Calculated properties

Ac1 Au2 (I41/amd) by DFT (PBEsol) → volume 26.1 Å³ per atom
Be3 Se4 Zn1 (Pmn21) by r2SCAN+rVV10 → net magnetic moment 0.00 μB per atom
lithium tetrahydroberyllate (R-3) by DD-RSH-CAM → computed excess of the least direct gap over the band gap by DD-RSH-CAM 0.09 eV
4H-silicon carbide, Al-for-Si substitution (site 1 of 2), 1 out of 16 by PET-OMat-S (machine-learned potential) → substitution energy 1.41 eV
NaCl-type yttrium arsenide by DFT (r2SCAN) (remark: doubtful) → resistivity at 300 K 34.6 μΩ cm
As2 Cu1 Eu2 Ni1 (Imm2) by DFT (r2SCAN) → volume 20.4 Å³ per atom
Cu2 Mo1 Ti1 (P4mm) by EAM (force field) (remark: doubtful: it relaxed to a cell whose proportions differ from the given one's by over 8%) → lowest optical phonon at the zone centre (negative if imaginary) 148.1 cm⁻¹
dolomite CaMgC2O6 by PET-OMAD-S (machine-learned potential) → shear modulus (Hill average) 44.52 GPa, Young's modulus (Hill average) 115.2 GPa, elastic constant C11 200.9 GPa, elastic constant C12 70.51 GPa, elastic constant C13 58.02 GPa, elastic constant C33 106.8 GPa [expt.: shear modulus = 45.7 GPa (295 K, Voigt-Reuss-Hill average of measured elastic constants), Young's modulus = 116.6 GPa (dolomite), C11 = 205 GPa (dolomite), C12 = 71 GPa (dolomite, 298 K), C13 = 57.4 GPa (ultrasonic), C33 = 115 GPa (Brillouin scattering)]